vdW-DF-cx run on tetradymite-type Bi2Te2Se (space group R-3m) finished: volume = 32.0 Å³ per atom
r2SCAN shifted to the HSE06 gap run on Tl2ScInF6 (space group R-3, rhombohedral) finished: refractive index at 589 nm (across c) = 1.90, refractive index at 589 nm (along c) = 2.07
LDA run on Ag2Cu7Al3 (space group Imm2, orthorhombic) finished: density of states within about 0.4 eV of the Fermi level = 0.283 states/eV per atom
r2SCAN run on PtCuAu2 (space group R3m, rhombohedral) finished: electrons per atom (filled shells, Pt 5d) = 9.1, band centre from the Fermi level (filled shells, Pt 5d) = -3.06 eV, electrons per atom (filled shells, Cu 3d) = 9.8, band centre from the Fermi level (filled shells, Cu 3d) = -2.40 eV, electrons per atom (filled shells, Au 5d) = 9.7, band centre from the Fermi level (filled shells, Au 5d) = -4.48 eV
PBEsol run on Fe3Co2Al3 (space group R3m, rhombohedral), at 3 GPa finished: density of states within about 0.2 eV of the Fermi level = 0.677 states/eV per atom, spin polarisation near the Fermi level = 34.24 %, largest spin moment on one atom = 2.373 μB
r2SCAN run on Ba3AgAl4 (space group Pmmn, orthorhombic) finished: interband ε2 (3 eV) = 10, interband ε2 (5 eV) = 4.4
r2SCAN run on La3NS3 (space group Pnma, orthorhombic) finished: strongest infrared line = 185 cm-1, strongest infrared line's intensity = 1057 km/mol, total infrared intensity = 6136 km/mol, highest polar longitudinal frequency = 513 cm-1
r2SCAN run on Zr2Ti3Ir (space group R-3m) finished: mean interband ε2 from 800 to 2500 nm = 44
r2SCAN run on Zr5Si2Te2 (space group Cmce, orthorhombic) finished: states at the Fermi level = 0.32 per eV per atom
r2SCAN run on BaAg2P4 (space group Fddd) finished: mean Bader charge (Ba) = 1.42 e, mean Bader charge (Ag) = 0.11 e, mean Bader charge (P) = -0.41 e
PBEsol run on LaAuIn (010) (space group Pnma, orthorhombic), film thickness 9.6 Å finished: work function = 3.58 eV
r2SCAN run on Zr3InN (space group Cmcm, orthorhombic) finished: density = 7.21 g/cm³, energy above competing phases = -52 meV/atom, cohesive energy = 5.91 eV/atom, states at Fermi level = 0.48 per eV per atom
r2SCAN run on Pd2PtZn2 (space group Cmmm) finished: interband ε2 (3 eV) = 9.3, interband ε2 (5 eV) = 5.5
r2SCAN+U run on Li5Ni4MnO10 (space group P-1) finished: energy above hull = 26 meV/atom, density = 4.74 g/cm³
r2SCAN+U run on La2CuZrO6 (space group P2_1/m, monoclinic) finished: energy above hull = 24 meV/atom, density = 6.60 g/cm³
optB88-vdW run on PbSi2CGe2 (space group Imm2, orthorhombic) finished: volume = 22.4 Å³ per atom
r2SCAN run on Cu5Sn (space group Cmmm, orthorhombic) finished: calculated band gap = 0.00 eV [experiment: Cu5Sn (phase not stated): band gap 0 eV (metallic, no gap)]
r2SCAN+rVV10 run on film of P6_3/mmc V2AlC(0001) on I-42d AgInSe2(110), coincidence cell 2 finished: shortest distance across = 2.39 Å, interface dipole = 0.406 eV
r2SCAN run on K3W2O7 (space group I4/mmm, tetragonal) finished: energy of formation = -2.32 eV per atom
SOGGA11 run on silver tetrathiophosphate (Ag3PS4) (space group P-43m, cubic), (111) plane strained biaxially by +1.5% finished: calculated band gap = 0.94 eV [experiment: unstrained Ag3PS4 (Pmn21): optical gap 2.43 eV (at room temperature, by diffuse reflectance)]
r2SCAN run on Cs2Na2CeO4 (space group C2/m, monoclinic) finished: nearest neighbours (Na–O) = 2.20 Å, nearest neighbours (Ce–O) = 2.23 Å, nearest neighbours (Cs–O) = 3.04 Å
r2SCAN run on Mg2Zn3Ga8 (space group C2/m, monoclinic) finished: interband ε2 (0.5 eV) = 103, interband ε2 (0.75 eV) = 81, interband ε2 (1 eV) = 66, interband ε2 (1.25 eV) = 62, interband ε2 (1.5 eV) = 55, interband ε2 (2 eV) = 44
r2SCAN run on Y2Pd3CuSi4 (space group P-4m2, tetragonal) finished: elastic constant (C11) = 214 GPa, elastic constant (C12) = 74.8 GPa, elastic constant (C13) = 118 GPa, elastic constant (C33) = 198 GPa, elastic constant (C44) = 54.9 GPa, elastic constant (C66) = 42.6 GPa
r2SCAN+rVV10 run on Ag2InTe3 (space group Imm2, orthorhombic) finished: net moment = 0.00 μB per atom